Calculated properties

At the r2SCAN meta-GGA level, RuP3O9 [C2/c] shows a volume of 12.5 Å^3/atom. At the r2SCAN meta-GGA level, WNb2AlC2 [P3m1] shows a volume of 13.1 Å^3/atom. At the r2SCAN meta-GGA level, Ca2LaZn [I4/mmm] shows a volume of 33.9 Å^3/atom. At the r2SCAN+rVV10 level, La2EuGe2S8 [Cc] shows a volume of 24.6 Å^3/atom. At the DFT-LDA level, AgCd2AlTe4 [I-42m] (at a pressure of 1.5 GPa) shows a volume of 30.4 Å^3/atom. At the r2SCAN meta-GGA level, CeCrOS2 [C2/m] shows a volume of 17.0 Å^3/atom. Experimentally, it has a volume of 16.96 Å³/atom (diffraction). According to DFT (PBEsol), Y2Sb [P4/nmm] has a volume of 27.2 Å^3/atom. According to LAK, niobium iron antimonide half-Heusler has a volume of 18.0 Å^3/atom. At the r2SCAN meta-GGA level, Eu(TeO3)Br [Pnma] shows a volume of 21.2 Å^3/atom. According to r2SCAN meta-GGA, Y2HfFe9 [R-3m] has a volume of 15.1 Å^3/atom. At the r2SCAN meta-GGA level, L12 Fe3Pt [Pm-3m] (+3% biaxial strain in the (111) plane) shows a volume of 13.3 Å^3/atom. As measured, unstrained Fe3Pt (Pm-3m) has a volume of 12.97 Å³/atom (diffraction). According to r2SCAN meta-GGA, MgAl3O [Pm-3m] has a volume of 15.6 Å^3/atom. According to r2SCAN+U, RbPu2F7 [Cmmm] has a volume of 20.0 Å^3/atom. According to r2SCAN meta-GGA, Sr3VO6 [Cmc21] has a volume of 16.7 Å^3/atom. According to r2SCAN meta-GGA, C14 Laves phase TbRe2 has a volume of 18.6 Å^3/atom. According to HISS, SrAuAs [P63/mmc] has a volume of 24.6 Å^3/atom. According to rigid-ion Morse (force field), ordered Sr0.5Ca0.5O [P-3m1] has a volume of 15.3 Å^3/atom. According to r2SCAN meta-GGA, ScNb4C4N [P4/nmm] has a volume of 11.3 Å^3/atom. According to SG4, BaP [C2/m] has a volume of 29.1 Å^3/atom. According to DFT (PBEsol), Pt4GeTe5 [R-3m] ((11-20) biaxial strain, ε = +1.2%) has a volume of 21.8 Å^3/atom. According to r2SCAN meta-GGA, SrCaLaSbO6 [P-1] has a volume of 14.6 Å^3/atom. According to PET-OMat-S (machine-learned potential), YSc5Al4 [P4/mmm] has a volume of 21.2 Å^3/atom. According to DFT-LDA, ordered Sc0.5Al0.5N [P4/mmm] ((001) biaxial strain, ε = +2.4%) has a volume of 10.0 Å^3/atom. According to r2SCAN meta-GGA, Ca5Au4In [P4/mmm] has a volume of 24.6 Å^3/atom.